formula	space group	system	functional	remark	result	measured
BaSnP2Se8	P-3	-	r2SCAN+rVV10	-	number of electrons in occupied 4p states per Se atom 4.5; occupied Se 4p band center relative to the valence band maximum -2.42 eV	-
Ta6WMo5	Immm, orthorhombic	-	MACE-MPA-0 (machine-learned potential)	-	heat of formation -0.2 eV atom⁻¹	-
Hf2NbPt	P4/mmm, tetragonal	-	DFT-r2SCAN	-	heat of formation -0.6 eV atom⁻¹	-
MnFeGe	Pnma, orthorhombic	-	DFT-r2SCAN	-	mean Mn Bader volume 11.2 Å³; mean Fe Bader volume 11.9 Å³; mean Ge Bader volume 15.7 Å³	-
SrBe3O4	P-62c, hexagonal	Pr substitutional on Sr, optimal growth conditions for forming the defect	r2SCAN with HSE06 band edges	further charges may be stable	formation energy at the VBM for charge state +1 -3.96 eV; formation energy at the VBM for charge state -1 6.51 eV	-
Na3Np2PuSe6	C2/m	-	r2SCAN+rVV10	-	average net Bader charge per Na atom 0.86 e; average net Bader charge per Np atom 1.79 e; average net Bader charge per Pu atom 1.69 e; average net Bader charge per Se atom -1.31 e	-
SrAg2O4	I41/a, tetragonal	electron transport	r2SCAN with spin–orbit coupling	The undoped crystal's own electrons and holes change the coefficient by 10 μV/K or more up to 10¹⁸ per cm³ at 900 K, and the second set's often at heavier doping and lower temperature too. Those values hang on the gap, and on giving electrons and holes the same relaxation time. r2SCAN usually makes a gap too narrow. HSE06 gives these bands a gap of 2.47 eV	thermopower at 900 K for a doping level of 1e+18 cm⁻³ -627 uV/K; thermopower at 900 K for a doping level of 1e+19 cm⁻³ -562 uV/K; thermopower at 900 K for a doping level of 1e+20 cm⁻³ -366 uV/K; thermopower at 900 K for a doping level of 1e+21 cm⁻³ -170 uV/K	-
Ga2GeO4F2	Pnma	-	DFT-r2SCAN	-	Fröhlich α (electrons) 1.63; polaron binding energy E_pol (electron) 119 meV; polaron mass for electrons 0.46 m0; hole Fröhlich parameter α_h 4.67; E_bind of the hole polaron 356 meV; mean LO phonon frequency ω_LO 71 meV	-
Pb2HfNbO6	Fm-3m, cubic	-	DFT-PBEsol	-	volume per atom 14 Å^3/atom	-
CsTlPuCl6	Cc, monoclinic	-	r2SCAN+U	-	mean Cs Bader volume 37.7 Å³; mean Tl Bader volume 35.4 Å³; mean Pu Bader volume 17.8 Å³; mean Cl Bader volume 33.3 Å³	-
8-MnP4	C2/c	-	DFT-r2SCAN	-	closest P–P contact distance 2.18 Å; shortest Mn–P bond length 2.20 Å	-
Au(100) covered by Pt3Ge(101)	-	-	r2SCAN+rVV10	-	ideal work of separation (W_sep) 2.72 J/m2; shortest nearest-neighbour distance across the interface 2.53 Å; contact potential 0.156 eV	-
C2H10N2O8P2Zn2	C2/c, monoclinic	-	r2SCAN+rVV10	-	hydrostatic pressure coefficient of the energy gap 61.0 meV/GPa; computed volume deformation potential of the band gap a_V -2.16 eV; computed volume deformation potential of the minimum direct band gap -2.16 eV; B 35.4 GPa	-
Sc2SbS	R3m, rhombohedral	-	DFT-r2SCAN	-	C11 128 GPa; C12 41.6 GPa; C13 57.1 GPa; C33 168 GPa; C44 59.6 GPa; C14 -3.1 GPa	-
Hf2Cu2SnSiP2	P-4m2, tetragonal	-	optB88-vdW	-	computed band gap 0.0 eV	-
Ag2SnAsP	P2/m, monoclinic	(1+1) SL	DFT-PBEsol	-	volume per atom 20 Å^3/atom	-
Zn2Ge3O8	P4332, cubic	-	G0W0@r2SCAN, with spin-orbit coupling where it matters, at 300 K	-	G0W0 hole density-of-states effective mass 9.59 m0	-
Y2Ge2O7	C2/m, monoclinic	ε_biax = -1% in the (001) plane	MVS	-	computed band gap 5.3 eV	-
Ca2ZnAsN	P21/m	holes	r2SCAN with spin–orbit coupling	The undoped crystal's own electrons and holes change the coefficient by 10 μV/K or more up to 10¹⁸ per cm³ at 900 K, and the second set's often at heavier doping and lower temperature too. Those values hang on the gap, and on giving electrons and holes the same relaxation time. r2SCAN usually makes a gap too narrow. HSE06 gives these bands a gap of 1.45 eV	thermopower at 600 K for a doping level of 1e+18 cm⁻³ 514 uV/K; thermopower at 600 K for a doping level of 1e+19 cm⁻³ 319 uV/K; thermopower at 600 K for a doping level of 1e+20 cm⁻³ 148 uV/K; thermopower at 600 K for a doping level of 1e+21 cm⁻³ 40 uV/K	-
OsGe32Si31	P-43m, cubic	-	DFT-r2SCAN	-	net magnetization 0.0 μ_B/atom	-
La2Ni4GaAs3	P-4m2, tetragonal	-	DFT-r2SCAN	-	heat of formation -0.9 eV atom⁻¹	-
hexagonal La2O3	P-3m1, trigonal	lanthanum–oxygen divacancy	DFT-HSE06	the host may rearrange around v_La–v_O(+2); a lower state of v_La–v_O(+2) may be missing; the host may rearrange around v_La–v_O(+1)	trap level E_t − E_v (2+/+) 0.99 eV; trap depth E_c − E_t (2+/+) 4.31 eV	-
amorphous Sc0.7Be0.3O0.82N0.35 on GaN	-	-	r2SCAN with hybrid band edges	a learned potential made the glass; this method failed a lab check: barrier for electrons	conduction band offset (CBO, Sc0.7Be0.3O0.82N0.35 relative to GaN) 1.246 eV	-
TiNi2Pd	P4/mmm	-	DFT-r2SCAN	-	Pd quadrupolar asymmetry parameter η_Q 0.00; magnitude of the Pd quadrupole coupling constant 113 MHz; position of the highest-frequency peak in the palladium NQR spectrum 33.8 MHz	-
Ga4SnSe7	Pc, monoclinic	-	rVV10	-	cell parameter a 7.738 Å; lattice parameter b 6.786 Å; lattice parameter c 13.277 Å; crystallographic angle β 107.12 degrees	a = 7.577, b = 6.666, c = 13.023 Å (293 K, X-ray diffraction, on the paper's own axes)
PuSn2I6	C2/m, monoclinic	-	r2SCAN+rVV10	-	number of electrons in occupied 5p states per I atom 5.2; E_F-referenced center of mass of the occupied I 5p partial DOS -4.50 eV	-
Ca2AgGa2	C2/m, monoclinic	-	DFT-r2SCAN	-	reflectivity (450 nm) 55 %; reflectivity (550 nm) 57 %; reflectivity (633 nm) 61 %; reflectivity (650 nm) 62 %	-
HfZrAl2	Amm2	-	PET-OMAD-S (machine-learned potential)	-	volume per atom 19 Å^3/atom	-
C7H6CuN5	P21, monoclinic	-	r2SCAN+rVV10	-	C44 11.6 GPa; C55 3.9 GPa; C66 1.0 GPa; C15 7.9 GPa; C25 3.0 GPa; C35 7.4 GPa	-
CaNiZn11	C2/m	-	DFT-r2SCAN	-	mean Ca Bader volume 13.3 Å³; mean Ni Bader volume 14.0 Å³; mean Zn Bader volume 15.1 Å³	-
Ca2Ir4GaSi3	P-4m2	-	DFT-r2SCAN	-	computed E_g^SOC 0.00 eV	-
Au6Zn5	Immm, orthorhombic	-	DFT-r2SCAN	-	gold 5d density of states at the Fermi energy per eV per gold atom 0.065; zinc 3d density of states at the Fermi energy per eV per zinc atom 0.006	-